First-principles data

Formula; Symmetry; System; observed; Theory; Remark; Magnetic moment [μB per atom]
Ag2HgGeTe2Se2; C2; -; -; DFT-HSE06; -; 0.0
Y11Mg9Ni4; Cmmm; -; -; DFT-r2SCAN; -; 0.0
Tl₅SrTiVS₈; P2₁2₁2; -; -; r2SCAN+rVV10; -; 0.0
orthorhombic GdNiO₃; -; -; saturation moment per atom = 1.5 μB (powder, in a saturating field, 2 K, magnetization to 14 T); r2SCAN+U; -; 1.6
Ba₁₀V₆O₂₅; P6̄; -; -; DFT-r2SCAN; -; 0.0
Cu₂SiO₄; I4₁/amd; -; -; r2SCAN+U; -; 0.0
Ba11SnSiAs8; Iba2; -; -; r2SCAN+rVV10; -; 0.0
Mo₂CrB₂; P4/mbm; -; -; DFT-r2SCAN; -; 0.0
NdLuTi2O7; Ima2; -; -; r2SCAN+U; 4f moments left out; 0.0
CoPdNi₂; P6̄m2; -; -; DFT-HSE06; -; 1.0
Pb₅Nb₃O₁₂F; P6₃/m; -; -; DFT-r2SCAN; -; 0.0
SnTe₂; P3̄m1; -; -; vdW-DF-cx; -; 0.0
TiNb₂CrN₄; R3m; -; -; HSE12s; -; 0.3
Ba₄Ti₃O₁₀; Cmce; -; -; r2SCAN+rVV10; -; 0.0
NaCuO; Cmme; -; -; DFT-r2SCAN; -; 0.0
C₁₆H₂₀Cl₂CuN₄O₁₀; P1̄; -; -; r2SCAN+rVV10; -; 0.0
Mn₂CoGe; F4̄3m; under biaxial strain of -1% in the (001) plane; unstrained Mn2CoGe (F-43m): saturation moment per atom = 0.7475 μB (polycrystal, 5 K, SQUID); DFT-PBEsol; -; 0.8
K₂LiAgTeSe; P4/nmm; -; -; DFT-r2SCAN; -; 0.0
CoRh₅; P4/mmm; -; -; DFT-r2SCAN; -; 0.0
(010) Ca₂MnBiO₆ surface; C2/m; 5.6 Å thick; -; DFT (LDA); not the ground state; 0.2
Fe₆GeB₂; C2/m; -; -; DFT-r2SCAN; -; 1.6
FeIrZn₄; C2/m; -; -; DFT-HSE06; -; 0.0
Gd₆ZnSi₂S₁₄; P3; -; -; DFT-r2SCAN; -; 0.0
Y₂Ni₁₂Sb₇; P6̄; -; -; DFT-r2SCAN; -; 0.0
Hf2ZnN; P63/mmc; -; -; DFT-r2SCAN; -; 0.0
TiCoCu; P4/nmm; -; -; vdW-DF-cx; -; 0.1
AlGeAs; P3m1; -; -; DFT-r2SCAN; -; 0.0
SrPuNbO6; P-31c; -; -; DFT-r2SCAN; -; 0.0
Bi12CrO20; I23; -; -; r2SCAN+U; -; 0.1
Cr₂Ge₂O₇; C2/m; -; -; r2SCAN+U; -; 0.0
BiSb₂Te₄; R3̄m; -; -; vdW-DF-cx; -; 0.0
Ti6C5; C2/m; -; -; DFT-r2SCAN; -; 0.0